Calculated properties

BaCuP2 (space group No. 10) by DFT-r2SCAN -> Fermi-level DOS projected onto Ba 5d orbitals (per eV per Ba atom) 0.16, Fermi-level DOS projected onto Cu 3d orbitals (per eV per Cu atom) 0.090, Fermi-level DOS projected onto P 3p orbitals (per eV per P atom) 0.32
AgOP2Y2 (space group No. 12) by DFT-r2SCAN -> number of electrons in occupied 4d states per Y atom 1.7, mean energy of the filled yttrium 4d states measured from the valence band edge -3.95 eV, number of electrons in occupied 4d states per Ag atom 9.7, mean energy of the filled silver 4d states measured from the valence band edge -5.40 eV, number of electrons in occupied 3p states per P atom 3.9, mean energy of the filled phosphorus 3p states measured from the valence band edge -3.21 eV
C2Sc2Ta (space group No. 15) by DFT-r2SCAN -> rigidity modulus 114 GPa, elastic modulus (E) 272 GPa, negative ratio of transverse to axial strain 0.20, calculated density 6.73 g/cm^3, modulus of hydrostatic compression 147 GPa, universal anisotropy index A^U 0.25
BiCa2NSr (space group No. 123), at 300 K by r2SCAN+rVV10 -> ω at 50% κph accumulation 72 cm⁻¹, ω at 90% κph accumulation 256 cm⁻¹
PdPtSb2 (space group No. 164) by DFT-r2SCAN -> unscreened Drude plasma frequency ħω_p 6.29 eV, minimum unscreened ħω_p over polarizations 5.93 eV, energy of the lowest plasmon mode 15.74 eV, plasmonic FOM (−Re ε/Im ε) at 633 nm 0.73, solar absorptance αs (opaque) 31 %, visible light transmittance of a 10 nm film 27 %
BO8PZr2 (space group No. 82) by DFT-HSE06 -> theoretical energy gap 4.82 eV
Co2CuNb3 (space group No. 164) by DFT-r2SCAN (remark: without LO-TO splitting) -> maximum zone-center phonon frequency (no LO-TO splitting) 256 cm⁻¹
AuNi2Y6 (space group No. 71) by DFT-r2SCAN -> formation energy from the elements -0.38 eV atom⁻¹
La2MgO2Se2 (space group No. 115) by DFT-r2SCAN (remark: signs depend on the cell's orientation) -> r51 (electronic contribution) -0.24 pm/V, r13 (electronic contribution) -0.23 pm/V
Sr2ThH8 (space group Immm) by DFT-HSE06 -> theoretical energy gap 2.42 eV
MgO6PtSr3 (space group No. 167) by DFT-r2SCAN -> bulk modulus divided by modulus of rigidity 1.77, longitudinal elastic wave velocity (vl) 5.69 km/s, shear wave velocity 3.23 km/s, Debye-averaged speed of sound 3.59 km/s, Debye temperature TD 449 K, glass limit of κ_lat 1.2 W/(m K)
delta-uranic oxide by r2SCAN+U -> mean atomic volume 17.8 A^3/atom [experiment: volume = 18.06 Å³/atom (diffraction)]
titanite-type AlCaO5Ta, Li replacing Ca by r2SCAN with HSE06 band edges -> acceptor ionization energy (0/-) 1.26 eV, (0/-) acceptor level below the conduction band 4.28 eV
Co4Al3Si (space group P4/mmm) by DFT-r2SCAN -> mean atomic volume 11.1 A^3/atom
As2CaPd2 (space group No. 123) by DFT-r2SCAN -> Fermi-level DOS projected onto Ca 3d orbitals (per eV per Ca atom) 0.16, Fermi-level DOS projected onto Pd 4d orbitals (per eV per Pd atom) 0.23, Fermi-level DOS projected onto As 4s orbitals (per eV per As atom) 0.067, Fermi-level DOS projected onto As 4p orbitals (per eV per As atom) 0.29
BBe2CuS4 (space group No. 31) by r2SCAN+rVV10 -> total magnetic moment per atom 0.00 μB per atom
ordered Cd0.5Hg0.25Zn0.25Te (space group No. 38) by DFT-PBEsol -> lowest ω_opt(Γ) (< 0 if imaginary) 19.61 cm⁻¹, direction-averaged lattice contribution to the thermal conductivity at 300 K 1.981 W/(m K), mean κ_lat of the monoisotopic crystal at T = 300 K 1.997 W/(m K)
copper(II) hydroxyfluoride (space group No. 14), (100) surface plane, top layer H, then F, from the bulk band edges by r2SCAN+rVV10 -> surface ionization energy 5.51 eV
PtTeBr2 (space group P21/m), on the lattice of PtTeCl2 by DFT (LDA) -> theoretical lowest direct bandgap 1.196 eV
BaCa5Mg6 (space group No. 65) by DFT-r2SCAN -> elastic tensor component C44 22.8 GPa, elastic tensor component C55 23.1 GPa, elastic tensor component C66 4.9 GPa
BaBiSbZn (space group No. 139) by r2SCAN+rVV10 -> Zn–Sb nearest-neighbor distance 2.76 Å, shortest Bi–Bi distance 3.22 Å, Ba–Sb nearest-neighbor distance 3.55 Å
ferrous dititanate (space group No. 63), at 300 K by r2SCAN+U -> lattice component of thermal conductivity (κl) 7.7 W/(m K), lattice thermal conductivity without isotope scattering 7.8 W/(m K), phonon thermal conductivity for a grain size of 100 nm 4.9 W/(m K), phonon thermal diffusivity 2.9 mm²/s, volumetric heat capacity at constant volume 2.70 MJ/(m³ K), anharmonic phonon linewidth as a percentage of phonon frequency (weighted by heat capacity) 3.1
Ca4PtRh (space group No. 15) by DFT-r2SCAN -> rigidity modulus 18.4 GPa, elastic modulus (E) 48.0 GPa, negative ratio of transverse to axial strain 0.30, calculated density 4.72 g/cm^3, modulus of hydrostatic compression 40.2 GPa, universal anisotropy index A^U 1.2
O4Sn3Sr (space group No. 190) by DFT-r2SCAN (remark: has imaginary modes) -> high-frequency dielectric constant ε∞ 5.77, n 2.40, birefringence 0.093, optical reflectivity at photon energies below Eg 0.170, αel 21.3 Å³ per formula unit, largest ωLO among the polar modes 649 cm⁻¹
AuGd (space group No. 63), (010) surface plane, top layer Gd, then Au by DFT-r2SCAN -> shift of the outer Gd atoms toward the vacuum, relative to the slab midplane -0.10 Å
CuGeNb (space group No. 129) by DFT-r2SCAN -> mean atomic volume 14.7 A^3/atom
FeGeMoO6 (space group No. 102) by DFT-r2SCAN -> antiferromagnetic-to-paramagnetic transition temperature 173 K, magnetic ordering temperature in the mean-field approximation 357 K, paramagnetic Curie–Weiss temperature -76 K, spin-wave bandwidth 252 meV, maximum magnon velocity v_max 9.2 km/s, slowest magnon speed 5.0 km/s
beta-YPS by DFT-PBEsol (remark: doubtful) -> linear CTE α_avg (300 K) 1.078 10⁻⁶/K [experiment: linear thermal expansion coefficient = 4.73 10⁻⁶/K (powder, 298.15 to 1773.15 K, high-temperature X-ray diffraction)]
Al5NbTi2 (space group No. 139) by DFT-r2SCAN -> unscreened Drude plasma frequency ħω_p 3.70 eV, minimum unscreened ħω_p over polarizations 3.32 eV, energy of the lowest plasmon mode 17.20 eV, solar absorptance αs (opaque) 44 %, visible light transmittance of a 10 nm film 21 %, hyperbolic window width 0.00 eV
MgNaScSe2Te (space group No. 166) by the Bethe-Salpeter equation (on r2SCAN's bands) -> BSE binding energy of the lowest singlet exciton 0.167 eV, singlet–triplet exchange splitting of the lowest exciton 0.000 meV, energy spacing from the lowest singlet exciton (S1) to the first nondark one 167 meV
BaFPt (space group No. 166) by r2SCAN + spin-orbit coupling (remark: The undoped crystal's own electrons and holes change the coefficient by 10 μV/K or more up to 10¹⁹ per cm³ at 600 K and up to 10²⁰ at 900 K, and the second set's often at heavier doping and lower temperature too. Those values, of which some even have their sign reversed, hang on the gap, and on giving electrons and holes the same relaxation time. r2SCAN usually makes a gap too narrow. HSE06 gives these bands a gap of 0.75 eV) -> thermopower of the undoped material at 300 K assuming DOS-proportional scattering -767 μV/K, thermopower of the undoped material at 600 K assuming DOS-proportional scattering -372 μV/K, thermopower of the undoped material at 900 K assuming DOS-proportional scattering -246 μV/K
MgPb5Se3Te3 (space group No. 156) by DFT-PBEsol (remark: doubtful: the gap is so narrow that the bands may be inverted) -> hole effective mass (harmonic mean over directions) 0.130 m0